DFT results

Crystal	Space group	expt.	Method	Remark	ΔEf [eV atom⁻¹]
SrLaPt₂	P2₁/m	-	DFT-r2SCAN	-	-1.11
InTaSe₂	P6̄m2	-	DFT-r2SCAN	-	-0.72
MoCr₅	Cmmm	-	DFT (LDA)	-	0.07
Gd3Pd2Rh4In3	Imm2	-	DFT-r2SCAN	-	-0.74
Sc₃Cu₂	P3̄m1	-	OFR2	doubtful: it includes the strain energy of another functional's geometry	-0.09
Ag₄O₃	I4₁/amd	-	DFT-HSE06	-	0.10
Al3GaPAsSb2	Amm2	-	DFT-PBEsol	-	-0.24
GeSiO4	F-43m	-	RPA@r2SCAN	-	-2.35
Tc₄Os₄CN	P6̄m2	-	DFT-PBEsol	-	-0.12
LiCa₂AuN₂	P4₂/mnm	-	DFT-r2SCAN	-	-0.76
LuSbI6	C2	-	r2SCAN+rVV10	-	-0.95
Ba₂RhPtGa₆	R3̄m	-	DFT-r2SCAN	-	-0.65
SrAg₂SnSe₃S	P1	-	r2SCAN+rVV10	-	-0.82
B2 CoGa	Pm3̄m	formation enthalpy -71 kJ/mol, or -0.37 eV/atom (B2)	DFT-r2SCAN	-	-0.18
antifluorite Li₂Te	-	formation enthalpy -85 kcal/mol, or -1.23 eV/atom (298 K)	optB86b-vdW	-	-1.06
Cr₂(PO₄)(P₂O₇)	C2/c	-	DFT-HSE06	-	-2.21
LaSbO₄	I4₁/a	-	DFT (LDA)	-	-2.69
TaAu	P4/nmm	-	PET-OMAD-S (machine-learned potential)	-	-0.12
Ba₆Rh₂Au	P3̄1m	-	DFT-r2SCAN	-	-0.34
Y₂Ag₂In₃	C2/m	-	r2SCAN+rVV10	-	-0.44
In4Te3	Pnnm	formation enthalpy -0.3487 eV/atom (powder, 298.15 K, bomb calorimetry of the reaction with Te to InTe)	vdW-DF-cx	-	-0.25
HfSnO4	Pnc2	-	MACE-MPA-0 (machine-learned potential)	-	-2.73
ordered ZrI₁.₅Cl₁.₅	Amm2	-	r2SCAN+rVV10	-	-1.59
Ba₂PtAg₃	Fmmm	-	DFT-r2SCAN	-	-0.42